formula	symmetry	system	method	remark	result	measured
CaMg2Zn	P4/nmm, #129	-	r2SCAN	-	principal EFG component Vzz at the Ca site 1.07 ×10²¹ V/m²; asymmetry parameter of the electric field gradient at Ca 0.00; magnitude of e²qQ/h at the Ca site 1.05 MHz; highest Ca NQR frequency 0.225 MHz; principal EFG component Vzz at the Zn site -3.69 ×10²¹ V/m²; asymmetry parameter of the electric field gradient at Zn 0.00	-
ZrTa2W	P4/mmm, #123	-	r2SCAN	-	imaginary dielectric function ε2 (interband only) at 3 eV 18; imaginary dielectric function ε2 (interband only) at 5 eV 19	-
Cs3PdO2	Pnnm	-	r2SCAN+rVV10	-	spacing between the uppermost valence band and the next one of like spin 0.00 eV	-
B in place of Si at the interface of CoSi2(001) on Si(001), with half a plane of Co	-	0.84×10¹⁴ per cm²	r2SCAN	another sort of site lies lower; the contact is strongly strained; an idealized interface; this method failed its lab check	segregation energy relative to bulk silicon -0.22 eV; segregation energy E_seg from the CoSi2 interior -1.28 eV	-
La2Au2In	P4/mbm, #127	-	r2SCAN	metallic, and in good metals electrons carry most of the heat	K/G 2.93; longitudinal speed of sound 3.29 km s⁻¹; shear-wave speed cs 1.59 km s⁻¹; mean sound speed 1.79 km s⁻¹; θ_Debye 178 K; κL,min 0.40 W/(m·K)	-
CuAg6Bi2	P-62m, #189	at the lattice parameters of CuAg6Sb2	SG4	doubtful: the k-mesh, or the interpolation on it, may be too coarse	density of states N(E) averaged over approximately EF ± 0.2 eV 0.296 states/eV per atom	-
HfTiMoAl	F-43m, #216	-	r2SCAN	-	CIE L* 76; CIELAB a* 1; CIELAB b* -3; C* (CIELAB color) 3	-
C4H4Br2O2	Pbca, #61	-	r2SCAN+rVV10 shifted to the HSE06 gap	-	a-axis refractive index at 589 nm 1.83; refractive index at 589 nm for light polarized along b 1.77; index of refraction along c at a wavelength of 589 nm 1.67	-
Ti2W	I4/mmm, #139	+3% biaxial strain in (001), no Poisson relaxation	PBEsol	-	density of states N(E) averaged over approximately EF ± 0.2 eV 1.784 states/eV per atom; mean Fermi speed 2.464 10⁵ m/s; total energy per atom referenced to zero strain 30.67 meV per atom; half-trace of the in-plane stress tensor (compression negative) 9.486 GPa	-
amorphous Zr50Ni24B19Ir7	-	-	r2SCAN	a learned potential made the glass	dens. 7.756 g/cm3; energy of formation from the elements -0.404 eV atom⁻¹	-
AlPb/a-ZrO2 stack	-	-	r2SCAN	a learned potential made the glass	work function of the separated electrode 4.039 eV; rigid work of separation 1.137 J m⁻²	-
Co6Si2B	P-62m, #189	-	r2SCAN	-	net magnetization 0.00 Bohr magnetons per atom	-
In2S3 (indium sulphide)	Fddd, #70	-	r2SCAN	-	energy above the convex hull 34 meV per atom; cohesive energy Ec 3.47 eV atom⁻¹; crystallographic density Dx 4.69 g/cm3	In2S3 (I41/amd): cohesive energy 3.45 eV per atom (heats of formation); In2S3 (β, I41/amd): density 4.63 g/cm³ (300 K)
Pbam Bi2Al4O9(100) covered by I4/mmm MoSi2(001)	-	-	r2SCAN+rVV10	-	minimum distance across the interface d_min 3.03 Å; interface dipole 0.00 eV	-
CaFeOSe	Pnma	-	r2SCAN and HSE06	-	highest polar LO phonon frequency 628 cm⁻¹	-
MgMnGa4Se8	C2	-	r2SCAN+rVV10	-	E_form -0.85 eV atom⁻¹	-
AgZn2AlSe4	I-42m, #121	zinc antisite on the silver site, defect formation energy minimized over growth conditions	r2SCAN with HSE06 band edges	-	ΔHf (EF = E_VBM + Eg/2) 0.19 eV	-
SrAu4	I4/mmm, #139	-	r2SCAN	-	density of states at the Fermi energy including spin-orbit interaction 0.27 per eV per atom	-
Co2(SeO3)F2	Pnma, #62	T = 300 K	r2SCAN+U	-	frequency ω at which the normalized cumulative κL reaches 50% 58 cm⁻¹; frequency ω at which the normalized cumulative κL reaches 90% 169 cm⁻¹	-
Yb4OCl6	P63mc	-	r2SCAN	-	average on-site harmonic force constant for ytterbium 90 N/m; average on-site harmonic force constant for oxygen 151 N/m; average on-site harmonic force constant for chlorine 60 N/m	-
P63/m Nb3Te4(10-10) on Fm-3m K2Pt(110)	-	-	r2SCAN+rVV10	this method failed a lab check: work of separation	ideal work of separation 0.98 J m⁻²	-
Sr3Si2B6O16	P-1, #2	-	r2SCAN	-	maximum phonon wavenumber 1456 cm⁻¹; highest zone-center longitudinal optical phonon frequency 1446 cm⁻¹; average phonon wavenumber 578 cm⁻¹; ΘD from the first moment of the phonon DOS 1109 K; largest frequency gap in the phonon band structure 76 cm⁻¹; zero-point vibrational energy (ZPVE) 107.5 meV per atom	-
Sr3Ir7Zn2	R-3m, #166	-	r2SCAN	-	worst-axis ρ0λ 107 ×10⁻¹⁶ Ω m²; spin polarization of the current 21 %	-
EuCuSb	P63/mmc, #194	-	r2SCAN	-	net magnetization 2.34 Bohr magnetons per atom	saturation moment per atom 2.067 μB (hexagonal ABC-type layered, single crystal, 2 K, magnetisation)